DFT results

ordered SnSe0.5S1.5 (space group Cm) was studied in r2SCAN+rVV10, where its average volume per atom equals 23.9 Å3/atom.

In2LuNi (space group Cmcm) (ε_biax = +1.2% in the (001) plane) was studied in r2SCAN, where its average volume per atom equals 20.1 Å3/atom.

C2GaHf3 (space group P63/mmc) was studied in PBEsol, where its average volume per atom equals 14.7 Å3/atom.

Within r2SCAN, ZnAs (space group Pbca) is found to have an average volume per atom of 19.4 Å3/atom. Measurements on ZnAs (Pbca) find a volume of 19.49 Å³/atom (300 K, diffraction).

PtSSe (space group C2/m) was studied in r2SCAN+rVV10, where its average volume per atom equals 21.4 Å3/atom.

Within vdW-DF-C09, Hg3STe2 (space group Cmc21) is found to have an average volume per atom of 31.6 Å3/atom.

Li4Mn2O16Ti3V3 (space group P1) was studied in r2SCAN+U, where its average volume per atom equals 10.5 Å3/atom.

As2Ba2Co2N (space group P-1) was studied in r2SCAN, where its average volume per atom equals 21.3 Å3/atom.

Al5N2P3 (space group Imm2) was studied in SCAN+rVV10, where its average volume per atom equals 15.6 Å3/atom.

Ca2AgAl7 (space group P-4m2) was studied in r2SCAN, where its average volume per atom equals 20.8 Å3/atom.

Within LDA, ordered Hf0.5Zr0.5Ag (space group P4mm) is found to have an average volume per atom of 18.4 Å3/atom.

KScSe2 (space group P-3m1) was studied in PBEsol, where its average volume per atom equals 25.5 Å3/atom.